DFT results

## Zr6SnBi [Amm2]
r2SCAN meta-GGA results
shear modulus: 43.6 GPa
Young's modulus: 115 GPa
Poisson ratio: 0.32
density: 8.01 g/cm³
hydrostatic bulk modulus: 103 GPa
universal anisotropy index: 0.51

## SmScO3 [Pnma], (100) facet
r2SCAN+rVV10 results
remark: 4f levels left out
surface semilocal electron affinity: 1.49 eV
surface semilocal ionisation energy: 6.49 eV

## L12 Mn3Ir [Pm-3m], (110) facet, terminated by MnIr over 2 Mn
r2SCAN meta-GGA results
work function: 4.22 eV

## Ba3MnSn2O9 [P-3m1]
r2SCAN + SOC results
magnetic anisotropy constant: 0.0096 MJ/m³
magnetic anisotropy energy: 0.012 meV per magnetic atom

## Fe3Al8 [C2/c]
r2SCAN meta-GGA results
largest atomic moment: 1.18 μB
magnetisation: 0.00 T
size of the spin polarisation at Fermi level: 0.00 %
lead of parallel spins over the best other order: -53 meV per magnetic atom

## 3R-AgScO2
r2SCAN with HSE06 band edges results
remark: only lower bounds
p type limit above valence band: -0.57 eV
n type limit below conduction band: 1.15 eV

## corundum V2O3 [R-3c]
r2SCAN meta-GGA results
remark: doubtful
volume: 10.0 Å³ per atom
measured: volume 9.88 Å³/atom (diffraction)

## NaAgS2O3·H2O [Pc]
r2SCAN meta-GGA results
mean Bader charge (Na): 0.90 e
mean Bader charge (Ag): 0.50 e
mean Bader charge (H): 0.62 e
mean Bader charge (S): 1.42 e
mean Bader charge (O): -1.37 e

## Tl3Mn2VF9 [P-3m1]
r2SCAN + SOC results
orbital moments (spins along c, V): -0.019 μB
orbital moments (spins along a, V): -0.019 μB

## Ba3In2As4 [C2/c]
r2SCAN+rVV10 results
mean electron mass: 0.31 electron masses

## In2Ga2AlAs5 [R3m]
HSE06 hybrid DFT results
mean electron mass: 0.05 electron masses

## CdS [Pm-3n]
r2SCAN+rVV10 shifted to the HSE06 gap results
refractive index at long wavelengths: 2.10
electronic permittivity: 4.40
refractive index at 589 nm: 2.26
onset of direct absorption at 1 per μm: 2.34 eV
calculated onset above band gap: 0.02 eV
onset of direct absorption at 10 per μm: 3.59 eV
measured: CdS (P63mc): refractive index 2.6 (at 500 nm, 298 K), electronic permittivity 5.24

## SrCu2Au3 [P6/mmm]
r2SCAN meta-GGA results
interband ε2 (3 eV): 7.7
interband ε2 (5 eV): 3.9

## Cu4As4ClF19 [P1]
r2SCAN+rVV10 results
remark: not the ground state
largest spin moment on one atom: 0.789 μB

## LaZn3Ge [Cmcm]
r2SCAN meta-GGA results
superconducting temperature at other mu star (0.10): 0.38 K
superconducting temperature at other mu star (0.16): 0.00 K

## SrHOF [P63mc], [1-100], [11-20] shear strain component = +4.5%
revM06 results
calculated smallest direct gap: 8.209 eV

## C5H5AgN2O2 [P21/c]
r2SCAN+rVV10 results
elastic constant (C44): 9.3 GPa
elastic constant (C55): 20.7 GPa
elastic constant (C66): 8.3 GPa
elastic constant (C15): 22.4 GPa
elastic constant (C25): 7.7 GPa
elastic constant (C35): 9.8 GPa

## InZr4N3 [P63/mmc]
r2SCAN meta-GGA results
remark: metallic, and in good metals electrons carry most of the heat
bulk over shear modulus: 1.63
longitudinal sound speed: 6.74 km/s
transverse sound speed: 3.92 km/s
mean sound speed: 4.35 km/s
Debye temperature: 528 K
minimum lattice thermal conductivity: 1.4 W/(m K)

## Sr3Ir4Ga2 [C2/m]
r2SCAN meta-GGA results
elastic constant (C46): 7.2 GPa

## Mg5Zn [Cm]
r2SCAN meta-GGA results
resistivity times mean free path along worst axis: 12.3 ×10⁻¹⁶ Ω m²

## BaGa [R-3m]
r2SCAN meta-GGA results
net moment: 0.00 μB per atom

## PdSnS [P213]
a model fitted to full electron-phonon transport (PBEsol, on bands fitted to HSE06's, with spin-orbit coupling) results
remark: not converged
best power factor with holes, as a mean over directions, by a model fitted to full matrix elements: 52 μW/(cm K²)

## C18H32Cl2CoN12O4 [P-1]
r2SCAN+rVV10 results
elastic constant (C24): -1.3 GPa
elastic constant (C25): -2.7 GPa
elastic constant (C26): -1.3 GPa
elastic constant (C34): -1.7 GPa
elastic constant (C35): 1.1 GPa
elastic constant (C36): -1.3 GPa

## AcCuSeS [P21/c]
r2SCAN meta-GGA results
volume: 23.4 Å³ per atom